Lattice constant a, by material and method

### LaPt5 (P6/mmm)
| source | value | notes |
|---|---|---|
| r²SCAN | 5.421 Å | calculated |
| PBEsol | 5.377 Å | calculated |
| PBE | 5.447 Å | calculated |
| expt. | 5.393 Å | diffraction |

### δ-AuSn (P63/mmc)
| source | value | notes |
|---|---|---|
| HSE06 | 4.371 Å | calculated |
| PBE | 4.413 Å | calculated |
| r²SCAN | 4.358 Å | calculated |
| PBE0 | 4.368 Å | calculated |
| SCAN | 4.308 Å | calculated |
| PBEsol | 4.336 Å | calculated |
| rVV10 | 4.447 Å | calculated |
| LDA | 4.292 Å | calculated |
| expt. | 4.323 Å | NiAs (B8) type, powder, X-ray diffraction |

### ErV2Ga4 (I4/mmm)
| source | value | notes |
|---|---|---|
| PBEsol | 6.541 Å | calculated |
| expt. | 6.585 Å | diffraction |

### Ti3Cu4 (I4/mmm)
| source | value | notes |
|---|---|---|
| PBEsol | 3.097 Å | calculated |
| r²SCAN | 3.114 Å | calculated |
| expt. | 3.126 Å | Ti3Cu4 type |

### La3HfSb5 (P63/mcm)
| source | value | notes |
|---|---|---|
| r²SCAN | 9.663 Å | calculated |
| expt. | 9.577 Å | 295 K, powder X-ray diffraction |

### β-FeSe (P4/nmm)
| source | value | notes |
|---|---|---|
| r2SCAN+rVV10 | 3.91 Å | calculated |
| OFR2 | 3.783 Å | calculated |
| PBE+U | 4.257 Å | calculated |
| vdW-DF2 | 3.888 Å | calculated |
| r2SCAN+D4 | 3.919 Å | calculated |
| r2SCAN+D3 | 3.912 Å | calculated |
| r²SCAN | 3.931 Å | calculated |
| MS2 | 3.832 Å | calculated |
| expt. | 3.765 Å | tetragonal |
| expt. | 3.769 Å | powder, 300 K, synchrotron X-ray diffraction |
| expt. | 3.773 Å | tetragonal, LiOH type, Fe-rich, 43.8 at.% Se |
| expt. | 3.784 Å | tetragonal PbO-type |

### LuBi2O4I (P4/mmm)
| source | value | notes |
|---|---|---|
| r²SCAN | 3.887 Å | calculated |
| PBEsol | 3.868 Å | calculated |
| expt. | 3.872 Å | diffraction |

### matlockite-type CeOCl
| source | value | notes |
|---|---|---|
| PBEsol | 3.972 Å | calculated |
| expt. | 4.08 Å | PbFCl type |